DFT results

formula & symmetry & case & functional & result & experimental value \\
\hline
RaCaSe2 & R-3m & - & PBEsol & softest optical mode frequency at q = 0 (negative if unstable) 80.60 1/cm; average high-frequency dielectric constant 5.763; mean long-wavelength refractive index 2.401; birefringence Δn (n$_{e}$ − n$_{o}$) 0.044 & - \\
Li$_{2}$ThGeSe$_{2}$S$_{2}$ & P2/m & - & PET-MAD-S 1.6 (machine-learned potential) & bulk elastic modulus 42 GPa & - \\
CaAgIn$_{2}$ & R3m & - & r2SCAN+SOC & atomic volume 26 A^3/atom & - \\
Ca$_{6}$MgZn$_{5}$ & Cmmm & - & r²SCAN & 3d-projected local density of states at the Fermi level per eV per calcium atom 0.65; 3d-projected local density of states at the Fermi level per eV per zinc atom 0.005 & - \\
Si$_{2}$CGe & P3m1 & +1.6% isotropic strain within the (0001) plane & PBEsol & ab-plane electron-phonon resistivity at 300 K 58.87 micro-ohm cm; c-axis resistivity due to electron-phonon scattering at 300 K 159.9 micro-ohm cm; electron-phonon coupling strength λ 0.743; electron mean free path λ (300 K) 3.826 nm & - \\
orthorhombic FeGaO3 & Pna21 & - & HSE06 & calculated smallest direct gap 3.85 eV & FeGaO3 (rhombohedral, R3c): band gap 2.26 eV (film, nanostructure, UV-vis absorption) \\
CuZr2S4 & Fd-3m & - & r²SCAN & electric field gradient asymmetry η at the sulfur nucleus 0.00; unsigned quadrupole coupling constant (QCC) of S 4.55 MHz; highest nuclear quadrupole resonance frequency of sulfur 2.27 MHz & - \\
ZrSn2S2Se4 & C2/m & at 0.5 GPa & HISS & calculated E$_{g}$ 1.2 eV & - \\